(010)-oriented AuSeO₃ surface (space group P-1), top layer Se, then O, from the bulk band edges; r²SCAN+rVV10; surface electron affinity: 4.78 eV
Ca2FeAlO5 (space group Ima2); r²SCAN+U; rms displacement at 298 K (Ca, a): 0.075 Å; rms displacement at 298 K (Ca, b): 0.079 Å; rms displacement at 298 K (Ca, c): 0.100 Å; rms displacement at 298 K (Fe, a): 0.095 Å; rms displacement at 298 K (Fe, b): 0.057 Å; rms displacement at 298 K (Fe, c): 0.058 Å
Pb6SiO8 (space group F-43m); r2SCAN meta-GGA (remark: without LO-TO splitting); highest zone-center phonon: 828 cm-1
ZnIn₄P₄S (space group R3m), negative charge carriers (e⁻); r²SCAN with spin–orbit coupling; Seebeck coefficient at 600 K (doping 1e+18 per cm³): -305 μV/K; Seebeck coefficient at 600 K (doping 1e+19 per cm³): -134 μV/K; Seebeck coefficient at 600 K (doping 1e+20 per cm³): -45 μV/K
Sb₂O₂(CO₃) (space group Cm); r²SCAN+rVV10 shifted to the HSE06 gap; refractive index at 589 nm (at 6° from c): 1.98; refractive index at 589 nm (along b): 2.12; refractive index at 589 nm (nearly perpendicular to the bc plane): 2.12
Ta₂Pb₂CGe₃ (space group Pmm2); MACE-MPA-0 (machine-learned potential); formation energy: 0.55 eV/atom
Sn₂GeSe₆ (space group P-3m1); r²SCAN+rVV10; electron effective mass: 0.36 m_e
Sr₃CaS₄ (space group Cmmm), temperature: 300 K; r²SCAN+rVV10; frequency below which heat is carried (50%): 56 cm-1; frequency below which heat is carried (90%): 140 cm-1
La₅ScMg₂ (space group I4/mmm); r2SCAN meta-GGA; mean Bader charge (La): 0.27 e; mean Bader charge (Sc): -0.36 e; mean Bader charge (Mg): -0.50 e
Ba2TaSnO6 (space group P4/mmm), +1.5% uniaxial strain along [110]; HSE06 hybrid DFT; density of states within about 0.2 eV of the Fermi level: 0.076 states/eV per atom; energy relative to the unstrained cell: 2.201 meV/atom; uniaxial stress, positive in tension: 3.236 GPa
LiMnSb (space group P4/nmm); r2SCAN meta-GGA; largest spin moment within a sphere: 4.24 μB
amorphous silicon-nitrogen (42.9 at.% Si and 57.1 at.% N), substitutional lanthanum on the silicon site (LaSi); HSE06 hybrid DFT (remark: this method failed its lab check in oxides; a learned potential made the glass; the carrier often lies away from the defect); standard deviation over sites of the transition level above valence band (0/-1): 0.15 eV
strontianite (SrCO3) (space group Pnma), N on O's site, site 4c at 0.1 0.25 0.59, in the growth that favours it most; r²SCAN with HSE06 band edges (remark: further charges may be stable); formation energy with Fermi level in mid gap: 2.15 eV
CuGeO₃ (space group P2₁/c); HSE06 hybrid DFT; calculated least direct gap: 3.37 eV [experiment: CuGeO3 (dehydrated dioptase type, R-3): band gap 3.47 eV (powder, 300 K, UV-VIS reflectance)]
ZnHfO₃ (space group R3c); r2SCAN meta-GGA; lowest optical phonon at the zone centre (negative if imaginary): 80.46 cm⁻¹; mean electronic relative permittivity: 4.383; long-wavelength refractive index (mean over directions): 2.094; birefringence (extraordinary less ordinary index): -0.031
2-MnP₄; r²SCAN with spin–orbit coupling (remark: The undoped crystal's own electrons and holes change the coefficient by 10 μV/K or more up to 10¹⁸ per cm³ at 600 K and up to 10²⁰ at 900 K, and the second set's often at heavier doping and lower temperature too. Those values, of which some even have their sign reversed, hang on the gap, and on giving electrons and holes the same relaxation time. r2SCAN usually makes a gap too narrow. HSE06 gives these bands a gap of 1.52 eV); undoped Seebeck coefficient with scattering by density of states (300 K): -203 μV/K; undoped Seebeck coefficient with scattering by density of states (600 K): -88 μV/K; undoped Seebeck coefficient with scattering by density of states (900 K): -27 μV/K
MgZr₄C₂Bi (space group P-6m2); r2SCAN meta-GGA; interband ε2 (0.5 eV): 54; interband ε2 (0.75 eV): 36; interband ε2 (1 eV): 29; interband ε2 (1.25 eV): 28; interband ε2 (1.5 eV): 19; interband ε2 (2 eV): 15
O in place of N at the interface of Pt(311) on GaN(10-10), 2.02×10¹⁴ per cm²; HSE06 hybrid DFT (remark: a lone dopant may differ; an idealized interface; the same calculation in r2SCAN failed its lab check on Si and Ge); energy relative to the main interface site (in place of N, in the interior of GaN): 1.89 eV; energy relative to the main interface site (in place of N, in the third atomic layer of GaN): 0.51 eV; energy relative to the main interface site (in place of N, in the second atomic layer of GaN): 0.00 eV
4H-BaRuO₃, silicon dissolved at low concentration; r2SCAN meta-GGA (remark: it replaces Ru; with a chemical potential of -1.73 eV for the replaced atom); heat of solution from its element: -6.19 eV
La₄NiIn₃ (space group Pmm2); PBEsol+DMFT; largest lasting moment of a d shell in the paramagnet: 0.066 μB; largest instantaneous moment of a d shell: 1.011 μB; mass enhancement of the quasiparticles: 1.041
tetragonal YSi₂(001)/α-CaF₂(111); r²SCAN+rVV10 with HSE06 band edges (remark: this method failed a lab check: a barrier's change between two metals on one substrate); electron barrier: 3.25 eV; hole barrier: 6.24 eV
Ta₃S₂ (space group I4/mmm); r²SCAN+rVV10; plasma frequency: 4.62 eV; rms Fermi velocity: 6.28 ×10⁵ m/s; resistivity times mean free path: 15.1 ×10⁻¹⁶ Ω m²; lowest plasma frequency: 2.02 eV; highest plasma frequency: 5.47 eV; resistivity times mean free path along best axis: 10.9 ×10⁻¹⁶ Ω m²
Pt₂TeSe₃ (space group C2/m); r²SCAN with spin–orbit coupling (remark: The undoped crystal's own electrons and holes change the coefficient by 10 μV/K or more up to 10²⁰ per cm³ at 300 K, up to 10²⁰ at 600 K and up to 10²¹ at 900 K, and the second set's often at heavier doping and lower temperature too. Those values, of which some even have their sign reversed, hang on the gap, and on giving electrons and holes the same relaxation time. r2SCAN usually makes a gap too narrow. HSE06 gives these bands a gap of 0.30 eV); undoped conductivity over relaxation time (third, 300 K): 0.60 ×10¹⁸ per Ω m s; undoped conductivity over relaxation time (third, 600 K): 3.1 ×10¹⁸ per Ω m s; undoped conductivity over relaxation time (third, 900 K): 6.6 ×10¹⁸ per Ω m s
Zr₃Pt₅ (space group P4/mmm); r²SCAN+rVV10; density of states within about 0.4 eV of the Fermi level: 0.424 states/eV per atom
Ca₃As₂ (space group R-3c); r²SCAN+rVV10; bulk modulus: 41 GPa
BaLa₂Se₃ (space group P-3m1); PET-MAD-S 1.6 (machine-learned potential) (remark: without LO-TO splitting); highest zone-center phonon: 170 cm-1
MnMoCo2Ni4 (space group P4/mmm), 2 + 2 superlattice; DFT (PBEsol); density of states within about 0.4 eV of the Fermi level: 1.062 states/eV per atom; spin polarisation near the Fermi level: 10.25 %; largest spin moment on one atom: 2.967 μB; magnetocrystalline anisotropy (positive for an easy axis): 0.011 meV/atom; magnetocrystalline anisotropy per volume (positive for an easy axis): 0.153 MJ/m³; orbital moment of the most magnetic element: 0.022 μB
Rh4GaGe3 (space group R3); r2SCAN meta-GGA; field gradient Vzz (Ga): -6.32 ×10²¹ V/m²; field gradient's asymmetry (Ga): 0.00; quadrupole coupling size (Ga): 26.1 MHz; highest NQR line (Ga): 13.1 MHz; field gradient Vzz (Ge): -8.89 ×10²¹ V/m²; field gradient's asymmetry (Ge): 0.20
As₂O₃ (space group R3m); r²SCAN+D3(BJ); volume: 18.0 Å³/atom [experiment: As2O3 (P21/c): volume 16.56 Å³/atom (diffraction)]
MgZn₂O₃ (space group P3m1); DFT (PBEsol); lowest optical phonon at the zone centre (negative if imaginary): 82.95 cm⁻¹; mean lattice thermal conductivity at 300 K: 34.75 W/(m K); lattice thermal conductivity across the c axis at 300 K: 38.29 W/(m K); lattice thermal conductivity along the c axis at 300 K: 27.68 W/(m K); mean lattice thermal conductivity at 300 K with a single isotope of each element: 37.48 W/(m K)
CsCl-type ReAl, in the unit cell of MnAl; CHGNet 0.3.0 (machine-learned potential); bulk modulus: 438 GPa
Sc₄SbS₂ (space group Cmcm); r2SCAN meta-GGA; wavelength (dip in reflectance): 420 nm; reflectance (dip in reflectance): 28 %